Simulation summary

* InAl3S4Se2 [Cm]: GGA-PBEsol computed energy gap 2.13 eV
* NiAs-type MgTe [P63/mmc], +1.5% shear strain between [1-100] and [11-20]: HSE computed energy gap 1.47 eV; vs experiment: unstrained MgTe (F-43m): band gap 3.6 eV
* ThAu2Cs2Se4 [C2/m]: HSE computed energy gap 1.57 eV
* C5H4N4S [Ibam]: r²SCAN+rVV10 computed energy gap 2.41 eV
* CaSrNaKI6 [R3]: GGA-PBEsol computed energy gap 3.94 eV
* Al4N3P [P-43m], pressure: 16 GPa: AK13 computed energy gap 0.16 eV
* NbScNi2O6 [P21/c]: r²SCAN+U computed energy gap 3.31 eV
* Zr4SnGeC2 [P-6m2]: r²SCAN computed energy gap 0.00 eV